Simulation summary

Task: estimate the r2SCAN+D4 result for dicalcium nitride [R-3m].
Answer: B<sub>0</sub> 37 GPa
In experiments on it, the bulk modulus is 48.9 GPa (powder, synchrotron XRD in a diamond anvil cell without pressure medium).

Q: What does DFT-r2SCAN give for TmWO<sub>4</sub>Cl [P-1]?
A: The electron effective mass is 1.70 mₑ.

Task: estimate the r2SCAN+rVV10 result for Tl<sub>2</sub>AsHSe<sub>4</sub> [P1].
Answer: mean Bader effective charge Q<sub>B</sub> of Tl 0.56 e, mean Bader effective charge Q<sub>B</sub> of As 0.55 e, mean Bader effective charge Q<sub>B</sub> of H -0.01 e and mean Bader effective charge Q<sub>B</sub> of Se -0.41 e

Q: What does r2SCAN+rVV10 with HSE06 band edges give for tetragonal InPS<sub>4</sub> (100) on a cubic zirconia (111) substrate?
A: The VBO (InPS<sub>4</sub> relative to ZrO<sub>2</sub>) is 1.42 eV and the CBO (InPS<sub>4</sub> relative to ZrO<sub>2</sub>) is -0.11 eV.

Q: What does r2SCAN+U give for BiCu<sub>2</sub>O<sub>4</sub> [Fddd]?
A: The 6s-projected electron count per Bi site in the occupied bands is 1.6, the normalized first moment of the occupied Bi 6s projected density of states about E<sub>F</sub> is -9.00 eV, the 6p-projected electron count per Bi site in the occupied bands is 1.2, the normalized first moment of the occupied Bi 6p projected density of states about E<sub>F</sub> is -4.78 eV, the 3d-projected electron count per Cu site in the occupied bands is 9.2 and the normalized first moment of the occupied Cu 3d projected density of states about E<sub>F</sub> is -3.93 eV.

Q: What does DFT-r2SCAN give for Sr(AsF<sub>6</sub>)(BF<sub>4</sub>) [Pnma]?
A: The principal component of the electric field gradient at the strontium site is 3.28 ×10²¹ V/m², the electric field gradient asymmetry η at the strontium nucleus is 0.88, the size of the Sr NMR quadrupolar coupling C<sub>Q</sub> is 24.2 MHz, the maximum strontium nuclear quadrupole resonance (NQR) frequency is 3.76 MHz, the principal component of the electric field gradient at the boron site is -0.051 ×10²¹ V/m² and the electric field gradient asymmetry η at the boron nucleus is 0.39.

Q: What does PBEsol+DMFT at 600 K with a fixed double counting give for Mn<sub>2</sub>CoPb [Imm2]?
A: The spectral weight on magnetic ions normalised to the total at the poorer edge of the DMFT energy gap, assigned 0 if there is no gap or a broad band sets it is 0.00 % and the average long-lived magnetic moment of the Mn atoms from DMFT is 3.53 Bohr magnetons.

Q: What does r2SCAN+rVV10 give for C40 niobium digermanide (0001) on top of cubic calcium selenide (100) (remark: this method failed a lab check: work of separation)?
A: The separation work is 1.04 J/m^2.